r2SCAN shifted to the HSE06 gap run on Pb2Al2Si2O9 (Pbcn) finished: optical absorption edge at 1 μm⁻¹ (direct transitions only) = 4.32 eV, theoretical absorption threshold measured from the band-gap energy = 0.45 eV, optical absorption edge at 10 μm⁻¹ (direct transitions only) = 4.82 eV, direct absorption coefficient at 589 nm = 0.00 per μm, ideal PCE at 0.5 μm absorber thickness (direct transitions only) = 0.0 %
r2SCAN run on NbPd5Cu2 (I4/mmm) finished: Re ε_r at 633 nm wavelength = -4.3, dielectric loss factor ε″ at 633 nm wavelength = 31
r2SCAN and r2SCAN+rVV10 run on ordered Hg0.4Cd0.4Zn0.2Te (I-4m2) finished: static dielectric constant ε_0 = 14.7
r2SCAN+rVV10 with HSE06 band edges run on P63/mmc Zn(0001) on Fm-3m BaSe(100) (remark: this method failed a lab check: a barrier's change between two metals on one substrate) finished: Schottky barrier height for electrons = 0.83 eV, Schottky barrier height for holes = 1.83 eV
HSE06+D3(BJ) run on InS (C2/m) (remark: without LO-TO splitting) finished: highest phonon wavenumber at q = 0 (without LO–TO splitting) = 323 1/cm; vs measured: InS (Pnnm): highest zone-centre phonon = 317.6 cm⁻¹ (single crystal, 300 K, Raman scattering)
r2SCAN run on PbBiCu4FeS6 (Pmc21) finished: average Bader volume of Pb = 23.0 Å3, average Bader volume of Bi = 23.2 Å3, average Bader volume of Cu = 13.2 Å3, average Bader volume of Fe = 11.1 Å3, average Bader volume of S = 23.4 Å3
EAM (force field) run on face-centered cubic Pt, +1% biaxial strain in the (110) plane finished: elastic strain energy = 2.840 meV per atom, average in-plane stress (tensile positive) = 2.975 GPa
r2SCAN run on Zn6S2TeSe3 (P1), -1.5% uniaxial strain along [001] finished: softest optical mode frequency at q = 0 (negative if unstable) = 56.54 1/cm, average high-frequency dielectric constant = 6.372, directionally averaged long-wavelength refractive index = 2.524
r2SCAN+rVV10 run on NaH6TeO6F (R3), at 300 K finished: intragranular κ_lat along the a axis (grain size 100 nm) = 1.8 W/m-K, b-axis κ_ph within one 100 nm crystallite = 1.8 W/m-K, lattice contribution to the thermal conductivity along c within one grain of size 100 nm = 2.3 W/m-K
r2SCAN run on NaPb2IO6 (P21/c), (10-1) surface, ending in O over O and O, from the bulk band edges finished: valence band maximum below the vacuum level = 5.97 eV
HSE06 + spin-orbit coupling run on GaPSb (Sb content 25%)/In0.125Al0.8125Ga0.0625As0.625P0.25Sb0.125 (substrate: GaAs(001)) finished: valence-band offset (first layer minus the second layer) = 0.347 eV, theoretical E_g(first layer) = 1.469 eV, theoretical E_g(second layer) = 1.669 eV
r2SCAN run on NaBiS2 (R-3m) finished: compression modulus = 45 GPa
r2SCAN run on cubic LaAlO3 (Pm-3m), La 3d core-level photoemission, reference: fcc lanthanum, in space group 225 finished: initial-state shift = -2.83 eV
r2SCAN run on W3PdB3 (Cmcm) finished: elastic constant C11 = 522 GPa, elastic constant C12 = 272 GPa, elastic constant C13 = 232 GPa, elastic constant C22 = 472 GPa, elastic constant C23 = 217 GPa, elastic constant C33 = 477 GPa
PET-MAD-S 1.6 (machine-learned potential) run on RbCuZnSe2 (Cmme) finished: E_f = -0.84 eV atom⁻¹
r2SCAN run on SrRu2P2(103) surface (I4/mmm), Ru-terminated, with P beneath finished: perpendicular relaxation of the outermost ruthenium atoms away from the slab's central plane = -0.14 Å
r2SCAN run on Ba2CuO3 (Immm) finished: orientation-averaged linear CTE (100 K) = 7.5 10⁻⁶/K, orientation-averaged linear CTE (200 K) = 11.4 10⁻⁶/K, orientation-averaged linear CTE (300 K) = 12.8 10⁻⁶/K, orientation-averaged linear CTE (400 K) = 13.3 10⁻⁶/K, orientation-averaged linear CTE (500 K) = 13.6 10⁻⁶/K, orientation-averaged linear CTE (700 K) = 13.9 10⁻⁶/K
PBE run on ordoñezite (ZnSb2O6) finished: volume = 11.8 A^3/atom; vs measured: volume = 11.19 Å³/atom (diffraction)
r2SCAN run on CaAgZn10 (Pmmm) finished: Ca 3d PDOS at E_F (states/eV/Ca atom) = 0.77, Ag 4d PDOS at E_F (states/eV/Ag atom) = 0.042, Zn 3d PDOS at E_F (states/eV/Zn atom) = 0.008
PET-OMAD-S (machine-learned potential) run on In3AlP2As2 (Amm2), +1.5% uniaxial strain along [001], other dimensions held finished: softest optical mode frequency at q = 0 (negative if unstable) = 44.52 1/cm
HSE06 + spin-orbit coupling run on La4Ti3O12 (R-3), conduction-band electrons finished: thermopower at 900 K for a doping level of 1e+18 cm⁻³ = -845 uV/K, thermopower at 900 K for a doping level of 1e+19 cm⁻³ = -647 uV/K, thermopower at 900 K for a doping level of 1e+20 cm⁻³ = -448 uV/K, thermopower at 900 K for a doping level of 1e+21 cm⁻³ = -249 uV/K
SCAN run on V5Ru2Fe (I4/mmm), +2% uniaxial strain along [001] finished: theoretical energy band gap = 0.00 eV
HSE06 run on melt-quenched amorphous Al40O60 (at.%), As_{Al}, mean over sites (remark: this method missed its lab check; a learned potential made the glass) finished: vertical transition level (-1 → 0) relative to the valence band maximum = 2.20 eV, vertical (Franck–Condon) -1 → 0 transition level below the CBM = 3.26 eV
r2SCAN run on Ba2Mg6CuZn (Fm-3m) finished: mean Bader charge on barium atoms = 0.92 e, mean Bader charge on magnesium atoms = 1.00 e, mean Bader charge on copper atoms = -4.17 e, mean Bader charge on zinc atoms = -3.64 e